{"compound": "TaFeAs", "space_group": "Pnma", "system": "(111) surface", "method": "r²SCAN", "γ_surf [J/m2]": 1.31}
{"compound": "W3SnS4Se4", "space_group": "Pm", "system": "substitutional As on the S site (As_S) (site 1 of 4), 1 of 8 replaced", "method": "rev-vdW-DF2", "density of states within about 0.4 eV of the Fermi energy [states/eV per atom]": 0.355}
{"compound": "LiSr3Ru2O9", "space_group": "P-3", "system": "substitutional Ba on the Sr site (Ba_Sr) (site 1 of 2), 1 of 9 replaced", "method": "vdW-DF2", "density of states within about 0.4 eV of the Fermi energy [states/eV per atom]": 0.602}
{"compound": "clathrate-I Na4Si23", "method": "r²SCAN", "bulk modulus K [GPa]": 84}
{"compound": "Ca2AgAu4Al3", "space_group": "P-4m2", "method": "r²SCAN", "density of states at the Fermi level with spin-orbit coupling [per eV per atom]": 0.41}
{"compound": "Cr4Fe5", "space_group": "I4/mmm", "method": "r²SCAN", "formation energy from the elements [eV atom⁻¹]": 0.21}
{"compound": "Cs2U2Te5", "space_group": "Cmce", "method": "r2SCAN+rVV10", "density of states at the Fermi level with spin-orbit coupling [per eV per atom]": 0.40}
{"compound": "SnGeO4", "space_group": "Cmmm", "method": "mBJ", "median of the energy distribution of optical transitions [eV]": 11.58}
{"compound": "Ta2Nb2Ir5", "space_group": "Immm", "method": "GGA-PBEsol", "volume [Å³ per atom]": 15.6}
{"compound": "BaCa2MgSi2O8", "space_group": "P-3", "system": "substitutional Dy on the Ca site (Dy_Ca)", "method": "r2SCAN with HSE06 band edges", "N_unpaired (excluding 4f, q = +1)": 0.00, "N_unpaired (excluding 4f, q = 0)": 1, "N_unpaired (excluding 4f, q = -1)": 0.00}
{"compound": "BeSiN2 (beryllium silicon nitride)", "space_group": "P4_12_12", "method": "HSE", "volume [Å³ per atom]": 8.6, "measured": "BeSiN2 (Pna21): volume = 8.36 Å³/atom (diffraction)"}
{"compound": "La2Ti4O11", "space_group": "C2/c", "system": "at 600 K", "method": "r²SCAN", "third- to second-order force ratio F_3/F_2 in percent at classical thermal displacements": 20, "Γ_4ph as a percentage of Γ_total for heat-carrying phonons": 16, "percentage of lattice thermal conductivity from wave-like tunnelling": 52}
{"compound": "Bi3AlS6", "space_group": "Cmc21", "method": "HSE", "calculated smallest direct gap [eV]": 2.36, "calculated E_g (with SOC) [eV]": 1.54, "calculated minimum direct band gap with spin-orbit coupling [eV]": 1.69}
{"compound": "Rb2Te5", "space_group": "C2/m", "system": "(110) surface, 20.2 Å slab", "method": "HSE", "calculated min. direct gap [eV]": 1.460}
{"compound": "K2Pt", "space_group": "Fm-3m", "method": "r²SCAN", "static dielectric constant ε_0": 7.7}
{"compound": "Ti4RhAg", "space_group": "P4/mmm", "method": "SevenNet-0 (machine-learned potential)", "Voigt–Reuss–Hill shear modulus [GPa]": 29.41, "modulus of elasticity (Hill average) [GPa]": 82.09, "C11 [GPa]": 170.4, "C12 [GPa]": 118.7, "C13 [GPa]": 115.6, "C33 [GPa]": 146.5}
{"compound": "Rb2PuO2Cl4", "space_group": "C2/m", "method": "r2SCAN+rVV10", "remark": "without LO-TO splitting", "highest Γ-point phonon frequency [1/cm]": 947}
{"compound": "BaMg2Au2", "space_group": "I4/mmm", "method": "GGA-PBEsol", "bulk resistivity × MFP, basal plane [10⁻¹⁶ Ω m²]": 14.54, "ρ_0λ along c [10⁻¹⁶ Ω m²]": 17.22, "polycrystalline Poisson's ratio ν (Hill average)": 0.349, "polycrystalline longitudinal sound velocity [km/s]": 3.092, "polycrystalline transverse sound velocity [km/s]": 1.489, "Debye temperature derived from elastic moduli [K]": 171.6}
{"compound": "NiIr2Ge4", "space_group": "C2/m", "system": "193Ir Mössbauer spectrum", "method": "r²SCAN", "δ_IS (Ir, rel. to Ir metal) [mm/s]": -0.14}
{"compound": "CaAu2Al", "space_group": "P6_3/mmc", "method": "r²SCAN", "modulus of rigidity [GPa]": 35.8, "Young's modulus of elasticity [GPa]": 91.0, "Poisson's ratio": 0.27, "ρ [g cm⁻³]": 9.22, "B [GPa]": 58.2, "universal anisotropy factor A_U": 0.67}
{"compound": "HfO2 glass", "system": "Na interstitial (Na_i), mean across sites", "method": "r²SCAN", "remark": "the same calculation in HSE06 failed its lab check; a learned potential made the glass", "donor level (0/+) above E_v [eV]": 3.95}
{"compound": "KYbSiS4", "space_group": "P2_1", "method": "r2SCAN shifted to the HSE06 gap", "n_∞": 2.20, "optical permittivity ε_opt": 4.85, "refractive index n (λ = 589 nm)": 2.77, "birefringence in the long-wavelength limit": 0.204, "Δn(589 nm)": 0.554, "photon energy at which the direct absorption coefficient reaches 1 μm⁻¹ [eV]": 2.05}
{"compound": "c-boron nitride", "system": "Be–vacancy complex (Be_B–V_B)", "method": "PBE0", "remark": "Be_B–v_B can rearrange into a lower defect", "E_b (positive means attraction) for Be_B′ + V_B^{•} → (Be_B-V_B)^{×} [eV]": 0.64, "E_b (positive means attraction) for Be_B′ + V_B^{×} → (Be_B-V_B)′ [eV]": -0.09, "E_b (positive means attraction) for Be_B′ + V_B′ → (Be_B-V_B)′′ [eV]": -0.56}
{"compound": "CaBiTe4", "space_group": "P-3m1", "system": "temperature: 600, bands: hse06, carriers: holes, doping: 19", "method": "strained cells' levels (r2SCAN, without spin-orbit coupling)", "deformation potential E_def of the valence band [eV]": 3.1}
{"compound": "CaZn4S5", "space_group": "I-4m2", "method": "LDA", "lowest optical phonon frequency at Γ (imaginary shown as negative) [1/cm]": 32.38}
{"compound": "Pb2TiTaO6", "space_group": "P4/mmm", "method": "GGA-PBEsol", "net spin moment [μB/atom]": 0.06}
{"compound": "Ag2O3(010) (Fdd2) on top of NiBr2(0001) (R-3m)", "method": "r2SCAN+rVV10", "interfacial work of separation [J/m2]": 0.16, "shortest interatomic distance across the interface [Å]": 2.93, "interface dipole [eV]": 0.73}
{"compound": "Rb2K5Au5O2", "space_group": "Immm", "method": "r²SCAN", "Rb 4p PDOS per atom integrated over occupied states": 6.0, "mean energy of the filled rubidium 4p states measured from the valence band edge [eV]": -11.03, "K 3p PDOS per atom integrated over occupied states": 6.0, "mean energy of the filled potassium 3p states measured from the valence band edge [eV]": -14.05, "Au 5d PDOS per atom integrated over occupied states": 9.8, "mean energy of the filled gold 5d states measured from the valence band edge [eV]": -2.80}
{"compound": "La2Pt2SbP", "space_group": "P3m1", "method": "r²SCAN", "σ_abs/V for a small spherical nanoparticle in water at λ = 400–700 nm [μm²/μm³]": 13, "σ_abs/V for a small spherical nanoparticle in water at λ = 700–1350 nm [μm²/μm³]": 5.4}
{"compound": "Ba2PdTiO6", "space_group": "Fm-3m", "method": "HSE", "calculated VBM–CBM gap [eV]": 2.09}
{"compound": "Cu3O4", "space_group": "Cmmm", "method": "r2SCAN+U+rVV10", "ρ [g cm⁻³]": 5.08, "E_compound − E_competing phases [meV per atom]": 194, "total DOS at the Fermi energy [per eV per atom]": 0.19}
{"compound": "Au2CdGeTe4", "space_group": "Pmm2", "method": "vdW-DF2", "remark": "doubtful: it includes the strain energy of another functional's geometry", "relative energy E_rel (reference: I-42m ordering) [meV per atom]": 14.03}